Computed values

| Crystal | Space group | Case | Theory | Remark | Result | measured |
|---|---|---|---|---|---|---|
| SrWN3 | C2/m | - | r²SCAN | - | root mean square displacement (RMSD) of Sr along the crystallographic a axis at 298 K 0.093 Å; rms displacement u_rms of Sr along [010] at T = 298 K 0.074 Å; Sr c-axis RMS displacement at 298 K 0.083 Å; root mean square displacement (RMSD) of W along the crystallographic a axis at 298 K 0.066 Å; rms displacement u_rms of W along [010] at T = 298 K 0.059 Å; W c-axis RMS displacement at 298 K 0.062 Å | - |
| Ti2VAl | P4/mmm | - | r²SCAN | - | electronic DOS at the Fermi energy 0.99 per eV per atom | - |
| C10H2CuF12O4 | P-1 | - | rVV10 | doubtful: two programs disagree under rVV10 | average volume per atom 11.6 Å3/atom | volume 12.02 Å³/atom (100 K, diffraction) |
| ZnBa2O2Br2 | C2/m | - | RS-DDH | - | calculated Eg 6.21 eV | - |
| GaLiBr4(10-1) | P21/c | - | r2SCAN+rVV10 | - | surface energy 0.19 J m⁻² | - |
| ordered Mg0.25Zn0.75S0.5Te0.5 | C2 | ε_[100] = +0.8%, uniaxial | r²SCAN | - | softest optical mode frequency at q = 0 (negative if unstable) 69.30 cm^-1 | - |
| VOF | I4/m | temperature: 300 | Boltzmann equation in r2SCAN+U | - | mean relative phonon linewidth at 300 K (r2SCAN+U) 1.1 %; κC/(κP + κC) at T = 300 K (r2SCAN+U phonon BTE) 1.87 % | - |
| Pt4Mg4Sc5 | I4/m | - | r²SCAN | - | bare Drude plasma energy 2.72 eV; minimum unscreened ħω_p over polarizations 2.47 eV; lowest bulk plasmon energy 12.33 eV; plasmonic quality factor −ε1/ε2 at 633 nm 0.30; solar absorptance αs (opaque) 41 %; luminous transmittance T_lum for a 10 nm thin film 30 % | - |